First-principles data

| Crystal | Symmetry | Case | Theory | Remark | Result | experiment |
|---|---|---|---|---|---|---|
| AlB2-type B2Zr | - | under 10 GPa | PBEsol | - | cell parameter a 3.120 Å; c lattice constant 3.460 Å; theoretical density 6.426 g/cm3; avg. NN distance r_NN 2.033 Å; shortest B–X distance (X in the first shell) 1.801 Å; longest B–neighbour distance in the first coordination sphere 1.801 Å | B2Zr (P6/mmm) at ambient pressure: a = 3.17, c = 3.53 Å, density 6.08 g/cm³ |
| As2CaMg2 | P-3m1 | under 2 GPa | PBEsol | - | lowest zone-center optical phonon frequency (negative if imaginary) 115.4 cm-1; orientationally averaged electronic relative permittivity ε_r,∞ 9.134; Tr(κ_L)/3 at 300 K 7.075 W/mK; basal-plane (⊥ c) lattice thermal conductivity at T = 300 K 7.237 W/mK; κ_L,c(300 K) 6.752 W/mK; average κ_L at 300 K (isotopically pure) 7.157 W/mK | - |
| Po6Rb2Tl | P4/mmm | - | r²SCAN+rVV10 | - | solar absorption efficiency of a flat surface 33 %; −ε_1/ε_2 at 633 nm 6.16; optical reflectivity at a wavelength of 633 nm 70 %; light transmittance τ_v of a layer of thickness 10 nm under daylight illumination 82 %; variation of reflectance R with polarisation at 633 nm 74 points | - |
| AgCaLa | Pnma | - | r2SCAN | - | net magnetic moment μ 0.0 μB per atom | - |
| antiperovskite CInLa3 | - | - | r2SCAN | - | volume per atom 29 A^3/atom | - |
| CN2Nb2W | P-6m2 | - | SevenNet-l3i5 (machine-learned potential) | - | lowest zone-center optical phonon frequency (negative if imaginary) 61.86 cm-1 | - |
| CsSr2Br5 | I4/mcm | - | r²SCAN+rVV10 | - | theoretical density 4.35 g/cm3; signed distance to the hull of all other phases (positive above) 18 meV per atom; energy of cohesion 3.85 eV atom⁻¹ | - |
| GaHfS3 | P-3m1 | - | r²SCAN+rVV10 | - | net magnetic moment μ 0.0 μB per atom | - |
| Hf2LaNaO6 | R3 | - | G0W0@r²SCAN (with r²SCAN's spin-orbit coupling added) | - | calculated G0W0+SOC direct band gap 6.47 eV; calculated difference between the direct and fundamental band gaps (G0W0+SOC) 0.03 eV | - |
| Ga3Zr2 | Immm | spin polarization neglected | r2SCAN | - | theoretical density 7.08 g/cm3; energy of cohesion 4.62 eV atom⁻¹; density of states at the Fermi energy 0.42 per eV per atom | - |
| Rb2FePdF6 | I4/mmm | - | r²SCAN+U | - | formation energy -2.5 eV atom⁻¹ | - |
| AuCu3-type NpPd3 | - | - | r2SCAN | - | volume per atom 18 A^3/atom | volume 16.84 Å³/atom (diffraction) |
| C2Na2O6Zn | R-3 | - | Boltzmann equation in r²SCAN | - | isotropic average of the lattice thermal conductivity at 300 K at the r2SCAN level 2.63 W/mK; max-to-min anisotropy ratio of the phonon thermal conductivity at 300 K from r²SCAN BTE calculations 1.12; κ_lat along the lowest-conductivity axis (T = 300 K, BTE, r²SCAN) 2.44 W/mK; average phonon linewidth-to-frequency ratio at 300 K from the Boltzmann transport equation with r2SCAN 4.6 % | - |
| chalcopyrite AgGaS2 | - | (110) facet, film 10.0 angstroms in thickness | HSE06@PBE | - | calculated energy band gap 2.8 eV | bulk AgGaS2 (chalcopyrite, I-42d): band gap 2.63 eV (direct) |
| NaCl-type BiSm | - | - | r2SCAN | - | volume per atom 33 A^3/atom | volume 32.19 Å³/atom (diffraction) |
| I2Pb | P21/m | - | r2SCAN | - | ε_∞ 6.23 | I2Pb (P-3m1): electronic permittivity 5.9 (along c, infrared reflectivity) |
| tetradymite (Bi2STe2) | R-3m | - | rev-vdW-DF2 | - | theoretical density 7.33 g/cm3; signed distance to the hull of all other phases (positive above) -12 meV per atom | density 7.3 g/cm³ (tetradymite) |
| F6GeNa2Sn | Pm | - | rev-vdW-DF2 | - | energy barrier for interlayer sliding 4.01 meV/Å^2; interlayer sliding barrier (at the harder gap if there are two) 4.01 meV/Å^2 | - |
| K5Na3S4 | I-42m | - | r2SCAN | - | net magnetic moment μ 0.0 μB per atom | - |
| As4BaBe4Cs | P4/mmm | - | PBE | - | net magnetic moment μ 0.0 μB per atom | - |
| NaAg2 | Fd-3m | - | r2SCAN | without LO-TO splitting | top zone-centre optical mode 214 cm-1 | - |
| B2NP | Amm2 | -4.5% uniaxial strain along [100] | PBE+D3(BJ) | - | cell parameter a 2.742 Å; cell length b 3.257 Å; c lattice constant 9.071 Å; theoretical density 2.730 g/cm3; avg. NN distance r_NN 1.542 Å; shortest P–X distance (X in the first shell) 1.824 Å | - |
| As2BaIn2 | R-3m | - | PBE | - | theoretical density 5.51 g/cm3; signed distance to the hull of all other phases (positive above) -20 meV per atom; energy of cohesion 3.12 eV atom⁻¹; density of states at the Fermi energy 0.005 per eV per atom | - |
| MgN2Sn | P-6m2 | - | PBEsol | doubtful | density of states within about 0.4 eV of the Fermi energy 0.049 states/eV per atom | - |
| HfO2 | P42/nmc | - | PBEsol | - | orientationally averaged electronic relative permittivity ε_r,∞ 5.133; static refractive index n(0) averaged over directions 2.266 | HfO2 (phase not stated): electronic permittivity 4 (from refractive index squared), refractive index 1.95 (infrared) |
| Mo3S8W | Pmm2 | neutral vacant molybdenum site (Va_Mo) (site 2 of 3), relative to the pure elements, supercell of 24 atoms | rev-vdW-DF2 | doubtful: it includes the strain energy of another functional's geometry | formation energy E_f 6.7 eV | - |
| FeMgMo2O8 | C2/m | - | r²SCAN+U | - | theoretical density 4.08 g/cm3; signed distance to the hull of all other phases (positive above) 11 meV per atom | - |
| CaMg3O4 | Pm-3m | - | PBE | - | volume per atom 11 A^3/atom | - |
| AuNa2Sb | Cmcm | - | r2SCAN | - | net Bader charge of gold -0.71 e | - |
| Ba2H3NO6 | P-62m | - | r2SCAN | - | volume per atom 13 A^3/atom | volume 13.09 Å³/atom (150 K, diffraction) |
| AgCoF3 | Pnma | - | r²SCAN+U | - | volume per atom 13 A^3/atom | - |
| BeCdSSe | P3m1 | - | GLLB-SC | - | electron effective mass m* 0.20 m0 | - |